{"compound": "TiCoNiAl", "space_group": "F-43m", "method": "r²SCAN", "energy above hull [meV/atom]": 0.0, "cohesive energy [eV/atom]": 5.04, "states at Fermi level [per eV per atom]": 0.21, "unenhanced Sommerfeld coefficient [mJ/(mol K²)]": 2.00, "density [g/cm³]": 6.37}
{"compound": "Nb2Si", "space_group": "I4/mcm", "system": "on the lattice of Mo2Si", "method": "PBEsol+DMFT", "electronic heat capacity coefficient γ [mJ/(mol K²)]": 4.905}
{"compound": "Mn2AlSi", "space_group": "I4/mmm", "method": "r²SCAN", "energy above hull [meV/atom]": 33, "cohesive energy [eV/atom]": 3.99, "states at Fermi level [per eV per atom]": 0.62, "unenhanced Sommerfeld coefficient [mJ/(mol K²)]": 5.84, "density [g/cm³]": 5.32}
{"compound": "BaNiGa3", "space_group": "I4mm, tetragonal", "method": "PBEsol+DMFT", "electronic heat capacity coefficient γ [mJ/(mol K²)]": 7.750}
{"compound": "Ba2Pd6SiP", "space_group": "R-3m, rhombohedral", "method": "r²SCAN", "energy above hull [meV/atom]": 0.0, "cohesive energy [eV/atom]": 4.46, "states at Fermi level [per eV per atom]": 0.42, "unenhanced Sommerfeld coefficient [mJ/(mol K²)]": 9.8, "density [g/cm³]": 7.85}
{"compound": "Cs2Mo4O13", "space_group": "P6_3, hexagonal", "method": "r2SCAN+U, harmonic, at constant volume", "harmonic heat capacity at 298 K by r2SCAN+U [J/(mol K)]": 357}
{"compound": "amorphous Al26.5La10.2Sr4.1O59.2", "method": "r2SCAN+rVV10", "remark": "a learned potential made the glass", "vibrational entropy at 300 K [k_B per atom]": 2.19, "zero-point energy [meV/atom]": 77.1}
{"compound": "V5Ni4P4", "space_group": "I4/m, tetragonal", "method": "r²SCAN", "energy above hull [meV/atom]": 0.0, "cohesive energy [eV/atom]": 5.08, "states at Fermi level [per eV per atom]": 0.58, "unenhanced Sommerfeld coefficient [mJ/(mol K²)]": 17.8, "density [g/cm³]": 6.74}
{"compound": "WMoSi4", "space_group": "P4/nmm", "method": "PBEsol+DMFT", "electronic heat capacity coefficient γ [mJ/(mol K²)]": 0.942}
{"compound": "RbPbCo2Cl8", "space_group": "R-3", "method": "r2SCAN+U+rVV10", "energy above hull [meV/atom]": 99, "states at Fermi level [per eV per atom]": 0.42, "unenhanced Sommerfeld coefficient [mJ/(mol K²)]": 11.9, "density [g/cm³]": 3.58, "formation energy with spin-orbit coupling [eV/atom]": -1.165}
{"compound": "Nb2Cr4Ga3C3", "space_group": "C2/c, monoclinic", "method": "r²SCAN", "energy above hull [meV/atom]": 14, "cohesive energy [eV/atom]": 5.12, "states at Fermi level [per eV per atom]": 0.62, "unenhanced Sommerfeld coefficient [mJ/(mol K²)]": 17.4, "density [g/cm³]": 7.27}
{"compound": "CuZnF6", "space_group": "R-3, rhombohedral", "method": "r²SCAN", "energy above hull [meV/atom]": 33, "cohesive energy [eV/atom]": 3.11, "states at Fermi level [per eV per atom]": 0.25, "unenhanced Sommerfeld coefficient [mJ/(mol K²)]": 4.72, "density [g/cm³]": 4.34}
{"compound": "Mg7PdIn2", "space_group": "C2/c", "method": "r²SCAN", "energy above hull [meV/atom]": 26, "cohesive energy [eV/atom]": 2.32, "states at Fermi level [per eV per atom]": 0.35, "unenhanced Sommerfeld coefficient [mJ/(mol K²)]": 8.2, "density [g/cm³]": 3.88}
{"compound": "Zr2Rh2Al", "space_group": "Immm, orthorhombic", "method": "r²SCAN", "energy above hull [meV/atom]": 47, "cohesive energy [eV/atom]": 6.02, "states at Fermi level [per eV per atom]": 0.77, "unenhanced Sommerfeld coefficient [mJ/(mol K²)]": 9.05, "density [g/cm³]": 7.75}
{"compound": "AgNiF3", "space_group": "Pnma, orthorhombic", "method": "r2SCAN+U", "vibrational entropy (50 K) [J/(mol K)]": 16.5, "vibrational entropy (100 K) [J/(mol K)]": 48.5, "vibrational entropy (200 K) [J/(mol K)]": 105.0, "vibrational entropy (298 K) [J/(mol K)]": 147.0, "vibrational entropy (600 K) [J/(mol K)]": 228.5, "vibrational entropy (1000 K) [J/(mol K)]": 291.0}
{"compound": "A15 Ti3Ir", "space_group": "Pm-3n, cubic", "measured": "Sommerfeld coefficient = 22.48 mJ/(mol K²) (from the heat capacity, on a polycrystal)", "method": "r²SCAN", "energy above hull [meV/atom]": 0.0, "cohesive energy [eV/atom]": 5.91, "states at Fermi level [per eV per atom]": 0.94, "unenhanced Sommerfeld coefficient [mJ/(mol K²)]": 8.88, "density [g/cm³]": 8.90, "formation energy with spin-orbit coupling [eV/atom]": -0.622}
{"compound": "ordered ScSe0.5S0.5", "space_group": "R3m, rhombohedral", "method": "GGA-PBEsol", "lowest optical phonon at the zone centre (negative if imaginary) [cm⁻¹]": 185.9, "mean linear thermal expansion coefficient at 300 K [10⁻⁶/K]": 11.65, "thermal expansion coefficient across the c axis at 300 K [10⁻⁶/K]": 11.19, "thermal expansion coefficient along the c axis at 300 K [10⁻⁶/K]": 12.57, "mean Grüneisen parameter at 300 K": 1.642, "heat capacity at constant pressure at 300 K [J/(mol K)]": 47.30}
{"compound": "Be2MnI8", "space_group": "C2/m, monoclinic", "method": "r2SCAN+U+rVV10", "energy above hull [meV/atom]": 111, "states at Fermi level [per eV per atom]": 0.43, "unenhanced Sommerfeld coefficient [mJ/(mol K²)]": 11.1, "density [g/cm³]": 4.79, "formation energy with spin-orbit coupling [eV/atom]": -0.475}
{"compound": "Cu15ZnAl4", "space_group": "P4/mmm, tetragonal", "method": "r²SCAN", "energy above hull [meV/atom]": 8, "cohesive energy [eV/atom]": 3.88, "states at Fermi level [per eV per atom]": 0.28, "unenhanced Sommerfeld coefficient [mJ/(mol K²)]": 13.4, "density [g/cm³]": 7.77}
{"compound": "La4RhGa", "space_group": "C2/c, monoclinic", "method": "r²SCAN", "energy above hull [meV/atom]": 47, "cohesive energy [eV/atom]": 4.52, "states at Fermi level [per eV per atom]": 0.78, "unenhanced Sommerfeld coefficient [mJ/(mol K²)]": 10.98, "density [g/cm³]": 6.81}
{"compound": "Cu5Au4", "space_group": "I4/mmm", "method": "r²SCAN", "energy above hull [meV/atom]": 9, "cohesive energy [eV/atom]": 3.73, "states at Fermi level [per eV per atom]": 0.26, "unenhanced Sommerfeld coefficient [mJ/(mol K²)]": 5.49, "density [g/cm³]": 14.3, "formation energy with spin-orbit coupling [eV/atom]": -0.054}
{"compound": "Ba3LaY2Cu6O14", "space_group": "Fmm2, orthorhombic", "method": "r²SCAN", "energy above hull [meV/atom]": 13, "cohesive energy [eV/atom]": 5.29, "states at Fermi level [per eV per atom]": 0.06, "unenhanced Sommerfeld coefficient [mJ/(mol K²)]": 3.6, "density [g/cm³]": 6.50}
{"compound": "LaIr2As2", "space_group": "P4/nmm, tetragonal", "method": "r²SCAN", "vibrational entropy (50 K) [J/(mol K)]": 22.0, "vibrational entropy (100 K) [J/(mol K)]": 68.5, "vibrational entropy (200 K) [J/(mol K)]": 139.0, "vibrational entropy (298 K) [J/(mol K)]": 185.5, "vibrational entropy (600 K) [J/(mol K)]": 270.5, "vibrational entropy (1000 K) [J/(mol K)]": 333.5}
{"compound": "CoCu5", "space_group": "P4/mmm, tetragonal", "system": "+0.75% uniaxial strain along [001]", "method": "PBEsol+DMFT", "electronic heat capacity coefficient γ [mJ/(mol K²)]": 36.120}
{"compound": "Sr2Pd3CuSn4", "space_group": "P-4m2, tetragonal", "method": "r²SCAN", "energy above hull [meV/atom]": 16, "cohesive energy [eV/atom]": 3.93, "states at Fermi level [per eV per atom]": 0.44, "unenhanced Sommerfeld coefficient [mJ/(mol K²)]": 10.4, "density [g/cm³]": 7.45, "formation energy with spin-orbit coupling [eV/atom]": -0.640}
{"compound": "NiSe2", "space_group": "P-3m1, trigonal", "system": "isolated sheet, 1 layer", "method": "PBEsol+DMFT", "electronic heat capacity coefficient γ [mJ/(mol K²)]": 3.177}
{"compound": "La6In2O", "space_group": "Fm-3m, cubic", "method": "r²SCAN", "energy above hull [meV/atom]": 93, "cohesive energy [eV/atom]": 4.44, "states at Fermi level [per eV per atom]": 0.77, "unenhanced Sommerfeld coefficient [mJ/(mol K²)]": 16.29, "density [g/cm³]": 6.62}
{"compound": "Ag3Au8In", "space_group": "P2/m, monoclinic", "method": "r²SCAN", "energy above hull [meV/atom]": 13, "cohesive energy [eV/atom]": 3.29, "states at Fermi level [per eV per atom]": 0.26, "unenhanced Sommerfeld coefficient [mJ/(mol K²)]": 7.4, "density [g/cm³]": 15.71, "formation energy with spin-orbit coupling [eV/atom]": -0.084}
{"compound": "TaSc2Ru3", "space_group": "P4/mmm", "method": "PBEsol+DMFT", "electronic heat capacity coefficient γ [mJ/(mol K²)]": 4.038}
{"compound": "Pa3Au4Zn2", "space_group": "C2/m, monoclinic", "method": "r2SCAN+rVV10, harmonic", "top of the phonon spectrum by r2SCAN [cm⁻¹]": 204, "vibrational entropy at 298 K by r2SCAN [J/(mol K)]": 396.9, "most imaginary phonon (negative, or 0 if there is none) by r2SCAN [cm⁻¹]": 0, "root-mean-square displacement of Zn along one axis at 0 K by r2SCAN with dispersion forces [Å]": 0.0474, "mean frequency of Zn's vibrations by r2SCAN [cm⁻¹]": 148, "mean force constant of Zn by r2SCAN [N/m]": 97}
{"compound": "NiCuAl2", "space_group": "P4/mmm, tetragonal", "method": "r2SCAN, quasi-harmonic to first order, at constant pressure, with the electrons' part, if any", "heat capacity at constant pressure at 300 K by r2SCAN [J/(mol K)]": 92.4}
{"compound": "SrPdO(PO4)", "space_group": "C2/c, monoclinic", "method": "r²SCAN", "energy above hull [meV/atom]": 96, "cohesive energy [eV/atom]": 5.08, "states at Fermi level [per eV per atom]": 0.30, "unenhanced Sommerfeld coefficient [mJ/(mol K²)]": 5.68, "density [g/cm³]": 4.87}